At the PBE level, TiMoCu₂ (P6̄m2, No. 187) shows an atomic volume of 14.3 Å³/atom.
According to GFN1-xTB (tight binding), zinc-blende AlP (ε_biax = -1.5% in the (001) plane) has an atomic volume of 21.2 Å³/atom.
According to r2SCAN, AgZnF3 (Pm-3m) has an atomic volume of 12.7 Å³/atom. When it is measured, the volume is 11.77 Å³/atom (diffraction).
According to PBE, Eu₃SiO (Pnma, No. 62) has an atomic volume of 23.6 Å³/atom.
At the r²SCAN+rVV10 level, orthorhombic Pb₃O₄ (Pbam, No. 55) shows an atomic volume of 18.1 Å³/atom. When Pb3O4 (Pbam) is measured, the volume is 18.17 Å³/atom (140 K, diffraction).
At the r2SCAN level, Lu₃Pt₄Al₇ (Immm, No. 71) shows an atomic volume of 17.8 Å³/atom.
At the LDA level, Hf₂VB₆ (R3̄m, No. 166) shows an atomic volume of 9.0 Å³/atom.
According to PBEsol, CdZnTeSe (R3m, No. 160) has an atomic volume of 28.1 Å³/atom.
According to r2SCAN, K₂MgTi₅O₁₂ (Amm2, No. 38) has an atomic volume of 13.4 Å³/atom.
At the r²SCAN+rVV10 level, KBa2Au2Bi (P-3m1) shows an atomic volume of 33.1 Å³/atom.
At the PBE+U level, Ba2SrTi3O9 (Cm) (remark: doubtful) shows an atomic volume of 12.9 Å³/atom.
At the r²SCAN+rVV10 level, La₂NiIrC₄ (Pmm2, No. 25) shows an atomic volume of 14.4 Å³/atom.